B2 caesium bromide by HSE06@PBE -> calculated band gap 5.7 eV [experimental value: band gap 7.3 eV (CsCl type, mostly low-temperature values)]
Cs2PtBr5 [P4/mmm], no spin by r²SCAN+rVV10 -> volume 37 Å³ per atom
hexagonal Ti2AlN [P6_3/mmc, hexagonal], -3% biaxial strain in the (0001) plane by AM05 -> volume 12 Å³ per atom
monoclinic Cu5Al [C2/m, monoclinic] by DFT-r2SCAN -> energy of formation -0.1 eV per atom
D023 ZrAl3 [I4/mmm] by DFT-r2SCAN -> width of the hyperbolic range of photon energy 0.00 eV, lightness L* 81, redness a* -1, least plasma energy over polarisations 3.52 eV, contrast of the reflectance between polarisations at 250 nm 2 points
hexagonal YbGaAl [P6_3/mmc, hexagonal] by DFT-r2SCAN -> bulk modulus 62 GPa
α-MoO3 [Pnma], sheet, 2 layers by DFT-PBE -> calculated band gap 1.7 eV [experimental value: bulk MoO3 (orthorhombic layered, Pnma): band gap 3.0 eV]
tetragonal EuIr2Si2 [I4/mmm, tetragonal] by DFT-r2SCAN -> density 11.52 g/cm³, energy above competing phases -133 meV/atom, cohesive energy 6.21 eV/atom, states at Fermi level 0.51 per eV per atom
hexagonal NbSiC2 [P6_3mc, hexagonal] by PET-OMat-S (machine-learned potential) (remark: without LO-TO splitting) -> top optical phonon 708 cm⁻¹
rhombohedral Co4Si3P [R3, rhombohedral] by DFT-r2SCAN -> calculated band gap 0.0 eV
tetragonal Hf2Ni7Si5 [I4/mmm, tetragonal] by DFT-r2SCAN -> density 8.61 g/cm³, energy above competing phases 46 meV/atom, cohesive energy 5.56 eV/atom, states at Fermi level 0.53 per eV per atom
CdI2-type magnesium dibromide by r²SCAN+rVV10 -> density 3.85 g/cm³, energy above competing phases -929 meV/atom, cohesive energy 3.29 eV/atom [experimental value: density 3.7 g/cm³ (298 K), cohesive energy 222.9 kcal/mol]
monoclinic LuBiO3 [P2_1/m, monoclinic] by r²SCANh -> net moment 0.0 μB per atom
C [Fd-3m] by PET-OMat-S (machine-learned potential) -> volume 6 Å³ per atom [experimental value: volume 5.67 Å³/atom (323 K, diffraction)]
rhombohedral Ti5Sb2S3 [R-3m, rhombohedral] by DFT-PBE -> energy of formation -1.0 eV per atom
fluorite-type CoSi2 [Fm-3m], +0.75% uniaxial strain along [001] by GFN1-xTB (tight binding) -> lowest optical phonon at the zone centre (negative if imaginary) 297.2 cm⁻¹
triclinic V7O15 [P1, triclinic] by r²SCAN+U -> calculated least direct gap 0.94 eV
orthorhombic manganese(II) chromate [Cmmm, orthorhombic] by r²SCAN+U fit to orders -> Curie-Weiss temperature by the fit to orders 147 K
TiNiSi [F-43m], at 10 GPa by DFT-r2SCAN -> volume 13 Å³ per atom [experimental value: TiNiSi (Pnma) at ambient pressure: volume 13.19 Å³/atom (diffraction)]
10^19.7 cm⁻³ Na-doped SnS from growth at 400 °C and anion share 1 by VASP (PBEsol with hybrid band edges) -> log10 of the holes per cm³ 19.70, acceptor level 0.00140 eV, log10 of the compensating charge per cm³ 13.48, supersaturation -0.0994 eV
tetragonal lead(II) titanate [P4mm, tetragonal] by DFT-PBE (remark: doubtful: it relaxed to a cell whose proportions differ from the given one's by over 8%) -> volume 14 Å³ per atom [experimental value: volume 12.66 Å³/atom (90 K, diffraction)]
CsRh2Se2 [I4/mmm] by r²SCAN+rVV10 -> energy of formation -0.6 eV per atom
trigonal AlBPSb [P3m1, trigonal], at 6 GPa by DFT-PBEsol -> lowest optical phonon at the zone centre (negative if imaginary) 72.43 cm⁻¹, mean lattice thermal conductivity at 300 K 76.81 W/(m K), lattice thermal conductivity across the c axis at 300 K 89.88 W/(m K), lattice thermal conductivity along the c axis at 300 K 50.68 W/(m K), mean lattice thermal conductivity at 300 K with a single isotope of each element 79.56 W/(m K)
rhombohedral NaCo5O8 [R-3m, rhombohedral] by DFT-PBE -> largest atomic moment 2.32 μB, magnetisation 0.00 T, size of the spin polarisation at Fermi level 0.0 %, lead of parallel spins over the best other order -17 meV per magnetic atom
InTaOBr4 [C2] by r²SCAN+rVV10 with independent particles and HSE06's gap, at long wavelengths -> long-wave birefringence by independent particles 0.330, long-wave refractive index by independent particles 2.44
GaAlN2 [P3m1] by a calculation of effective masses (r²SCAN on HSE06's structure, without spin-orbit coupling) -> mean hole mass in r2SCAN 1.69 mₑ, density-of-states mass of the electrons 0.25 mₑ, electron mass in the lightest direction 0.25 mₑ, electron mass in the heaviest direction 0.26 mₑ, electrons' distance to the next band at their edge 2.84 eV, density-of-states mass of the holes 2.80 mₑ
Al3BP4 [P-43m] by DFT-PBE -> volume 18 Å³ per atom
pyrochlore cadmium pyrotantalate, +3% uniaxial strain along [110] by DFT-PBEsol -> volume 13 Å³ per atom [experimental value: unstrained Cd2Ta2O7 (Fd-3m): volume 12.71 Å³/atom (diffraction)]
ZrVF6 [R-3] by r²SCAN+U -> volume 17 Å³ per atom [experimental value: ZrVF6 (Fm-3m): volume 16.74 Å³/atom (diffraction)]
La3AgSiS7 [P63] by DFT-r2SCAN -> largest coupling of a longitudinal thickness vibration 0.9 %, largest longitudinal piezoelectric strain coefficient 7.2 pC/N, largest longitudinal piezoelectric stress coefficient 0.39 C/m², largest transverse coefficient e31,f of a clamped film 0.52 C/m², largest longitudinal piezoelectric voltage coefficient 49.4 mV m/N, largest harvesting figure e31,f²/ε 1.9 GPa
rhombohedral Sc2H3Cl2 [R-3m, rhombohedral] by r²SCAN+rVV10, from the optical spectrum -> plasma energy of the free electrons 2.73 eV
trigonal TiMo2 [P-3m1, trigonal] by DFT-PBEsol -> lowest optical phonon at the zone centre (negative if imaginary) 194.8 cm⁻¹, resistivity from phonons at 300 K (in the basal plane) 14.95 μΩ cm, resistivity from phonons at 300 K (along c) 13.96 μΩ cm, electron-phonon coupling constant λ 0.499, electrons' mean free path at 300 K 5.197 nm